{"compound": "AlB2-type yttrium diboride", "method": "GGA-PBE", "atomic volume [A^3/atom]": 12.1, "experiment": "volume 11.98 Å³/atom (diffraction)"}
{"compound": "AlBP₂", "space_group": "No. 156", "method": "PET-OMAD-S (machine-learned potential)", "atomic volume [A^3/atom]": 15.7}
{"compound": "TiGeO₄", "space_group": "No. 119", "method": "r²SCAN", "atomic volume [A^3/atom]": 11.0}
{"compound": "LuAlO3", "space_group": "P63/mmc", "method": "HSE", "atomic volume [A^3/atom]": 11.4}
{"compound": "NiBi₂", "space_group": "No. 12", "method": "r2SCAN+rVV10", "atomic volume [A^3/atom]": 23.4}
{"compound": "spinel zinc thioaluminate", "method": "HSE", "atomic volume [A^3/atom]": 18.0, "experiment": "volume 17.88 Å³/atom (diffraction)"}
{"compound": "ordered Na₀.₅Li₀.₅Hg", "space_group": "No. 123", "method": "r²SCAN", "atomic volume [A^3/atom]": 21.3}
{"compound": "CaCo₂Si₂", "space_group": "No. 139", "method": "r²SCAN", "atomic volume [A^3/atom]": 14.8}
{"compound": "ScLiS₂", "space_group": "No. 156", "method": "SevenNet-0 (machine-learned potential)", "atomic volume [A^3/atom]": 19.7}
{"compound": "PdCd", "space_group": "P4/mmm", "method": "GGA-PBEsol", "atomic volume [A^3/atom]": 16.6, "experiment": "volume 16.64 Å³/atom (diffraction)"}
{"compound": "LiCu₂P₂", "space_group": "No. 139", "method": "GGA-PBEsol", "atomic volume [A^3/atom]": 13.9, "experiment": "volume 14.43 Å³/atom (diffraction)"}
{"compound": "Ra₂AgO₃", "space_group": "No. 2", "method": "r²SCAN", "atomic volume [A^3/atom]": 20.2}